Cu2 La1 Na1 Sb2 in No. 187; r²SCAN; volume 25.0 Å³/atom
Al1 Be2 in No. 227; r²SCAN; energy of formation 0.07 eV/atom
C2 Ge1 Mo1 in No. 160; optB88-vdW; density of states within about 0.2 eV of the Fermi level 0.392 states/eV per atom; mean Fermi velocity 3.085 10⁵ m/s
NaNdTi2O6 in P-1; r2SCAN, of the electrons alone, at long wavelengths; refractive index 2.366; birefringence 0.067
hexagonal close-packed Ti, (0001)-plane biaxial strain: -2.4%; SevenNet-l3i5 (machine-learned potential) (remark: without LO-TO splitting); top optical phonon 99 cm-1
EuZnSn in Imm2; r2SCAN+rVV10; shear modulus 36 GPa; Young's modulus 87 GPa
cubic ZnS; GGA-PBEsol; bulk modulus 78 GPa; vs measured: bulk modulus 77.1 GPa (cubic)
WSe2–30% WS2 solid solution with 10^20.62 cm⁻³ Nb doping, grown at 820 °C (anion share 0.7); r2SCAN; log10 of the holes per cm³ 20.62; acceptor level 0.0905 eV; supersaturation -0.116 eV
vacancy-ordered double perovskite Cs2SnCl6, (001)-plane biaxial strain: +0.5%; r²SCAN; theoretical band gap 3.20 eV; vs measured: unstrained Cs2SnCl6 (vacancy-ordered double perovskite, Fm-3m): band gap 3.9 eV
Ge1 In1 Te3 in No. 148; r2SCAN+rVV10; energy of formation -0.26 eV/atom
Pd3Pb in Pm-3m; LDA; volume 16.0 Å³/atom; vs measured: volume 16.16 Å³/atom (diffraction)
Al1 Ce1 Ir2 Si1 in No. 129; GGA-PBE; volume 17.8 Å³/atom
Ba1 I3 Li1 in No. 63; r²SCAN; energy above competing phases 9 meV/atom
La1 Ni2 Si2 in No. 139; r²SCAN; volume 16.3 Å³/atom
Ca2 Mg1 O6 W1 in No. 146; r²SCAN; density 5.47 g/cm³; energy above competing phases 23 meV/atom; cohesive energy 6.08 eV/atom
LiPaN2 in I41/amd; HSE; theoretical band gap 2.93 eV
Ca1 O4 S1 in No. 216, uniaxial strain ε = -1% along [111]; r²SCAN; energy relative to the unstrained cell 0.182 meV/atom; uniaxial stress, positive in tension -0.237 GPa
Au1 Ca1 O6 Pb2 in No. 65; GGA-PBEsol; volume 14.7 Å³/atom
CdI2-type VBr2 in P-3m1; r²SCAN; net moment 0.00 μB/atom
ordered InP0.5Sb0.5 in No. 156; PET-OMAD-S (machine-learned potential); volume 29.8 Å³/atom
B1 In1 Ti2 in No. 194, keeping the Ti2InC lattice; GGA-PBE; theoretical band gap 0.00 eV
wurtzite AlN, at p = 2 GPa; HSE; theoretical smallest direct gap 5.652 eV; vs measured: AlN (P63mc) at ambient pressure: band gap 6.02 eV
Al1 B3 N4 in No. 25, at p = 4.5 GPa; vdW-DF2; theoretical band gap 2.85 eV
K1 Sn1 in No. 63; GGA-PBEsol; volume 39.8 Å³/atom; vs measured: K1 Sn1 (I41/acd): volume 37.84 Å³/atom (diffraction)